Computed values

Crystal  Space group  Case  measured  Theory  Result
Fe2SeS  P4mm  -  -  r²SCAN+rVV10  vibrational entropy at 50 K 13.6 J/(mol K); vibrational entropy at 100 K 39.6 J/(mol K); vibrational entropy at 200 K 87.6 J/(mol K); vibrational entropy at 298 K 122.0 J/(mol K); vibrational entropy at 600 K 188.4 J/(mol K); vibrational entropy at 1000 K 238.8 J/(mol K)
triclinic CuClI  P-1, No. 2  P-1-ordered, unlike-pair fraction 62%  -  PBEsol+DMFT  Sommerfeld coefficient γ 2.298 mJ/(mol K²)
tetragonal CoSe  I4/m, No. 87  -  -  PBEsol+DMFT  Sommerfeld coefficient γ 6.334 mJ/(mol K²)
monoclinic La2(CN2)3  C2/c, No. 15  -  -  r²SCAN, harmonic, at constant volume  molar heat capacity at constant volume at 298 K (harmonic, r²SCAN) 183 J/(mol K)
triclinic InPSSe3  P1, No. 1  -  -  PET-OMAD-S (machine-learned potential)  frequency of the lowest Γ-point optical mode (negative values denote imaginary frequencies) 44.48 cm⁻¹; linear CTE α_avg (300 K) 20.80 ×10⁻⁶ K⁻¹; Grüneisen γ(300 K) 0.784; heat capacity at constant pressure (300 K) 138.54 J/(mol K); entropy at 298.15 K 222.48 J/(mol K)
tetragonal Y2Pt3InAl4  P-4m2, No. 115  -  -  r2SCAN  distance to the convex hull 73 meV per atom; cohesive energy E_c 5.22 eV/atom; Fermi-level density of states 0.51 per eV per atom; bare Sommerfeld coefficient 12.0 mJ/(mol K²); density 8.57 g/cc; spin-orbit-corrected formation energy per atom -1.009 eV/atom
PbPa2O6  P-3m1  -  -  r2SCAN  vibrational entropy at 50 K 26.1 J/(mol K); vibrational entropy at 100 K 72.9 J/(mol K); vibrational entropy at 200 K 159.3 J/(mol K); vibrational entropy at 298 K 228.6 J/(mol K); vibrational entropy at 600 K 369.0 J/(mol K); vibrational entropy at 1000 K 480.6 J/(mol K)
cubic Ba2FeSnO6  Fm-3m, No. 225  -  -  r²SCAN+U  distance to the convex hull 57 meV per atom; Fermi-level density of states 0.20 per eV per atom; bare Sommerfeld coefficient 4.7 mJ/(mol K²); density 6.80 g/cc; spin-orbit-corrected formation energy per atom -2.320 eV/atom
tetragonal Li2NiAl8  P4/mmm, No. 123  -  -  r2SCAN  distance to the convex hull 10 meV per atom; cohesive energy E_c 3.54 eV/atom; Fermi-level density of states 0.27 per eV per atom; bare Sommerfeld coefficient 7.0 mJ/(mol K²); density 2.78 g/cc
hexagonal ScCo3B2  P6/mmm, No. 191  -  -  PBEsol+DMFT  Sommerfeld coefficient γ 8.478 mJ/(mol K²)
tetragonal TaPt  P4/nmm, No. 129  -  -  PBEsol  frequency of the lowest Γ-point optical mode (negative values denote imaginary frequencies) 114.0 cm⁻¹; linear CTE α_avg (300 K) 6.669 ×10⁻⁶ K⁻¹; Grüneisen γ(300 K) 2.067; heat capacity at constant pressure (300 K) 49.54 J/(mol K); entropy at 298.15 K 79.08 J/(mol K)
orthorhombic Mg6NiCu5  Immm, No. 71  -  -  r2SCAN  distance to the convex hull 58 meV per atom; cohesive energy E_c 2.93 eV/atom; Fermi-level density of states 0.33 per eV per atom; bare Sommerfeld coefficient 9.2 mJ/(mol K²); density 4.84 g/cc
monoclinic CaB2TeO6  P2_1/c, No. 14  -  -  PET-MAD, harmonic, at constant volume, on a structure that the potential relaxed and DFT didn't  constant-volume heat capacity C_V at 298 K (MLIP, harmonic approximation) 159 J/(mol K)
cubic ZrRuCoMg  F-43m, No. 216  -  -  PBEsol+DMFT  Sommerfeld coefficient γ 8.684 mJ/(mol K²)
monoclinic W2RhPt2  C2/m, No. 12  -  -  r2SCAN  distance to the convex hull 100 meV per atom; cohesive energy E_c 6.74 eV/atom; Fermi-level density of states 0.70 per eV per atom; bare Sommerfeld coefficient 8.25 mJ/(mol K²); density 19.03 g/cc; spin-orbit-corrected formation energy per atom -0.171 eV/atom
monoclinic SrBiO3  P2_1/c, No. 14  -  volume 15.38 Å³/atom (diffraction)  r2SCAN  volume V at T = 300 K 15.68 A^3/atom; mass density at 300 K 7.30 g/cc; static bulk modulus B_0 121 GPa; bulk modulus (0 K) 118 GPa; bulk modulus (300 K) 116 GPa; isobaric heat capacity at 300 K 110.5 J/(mol K)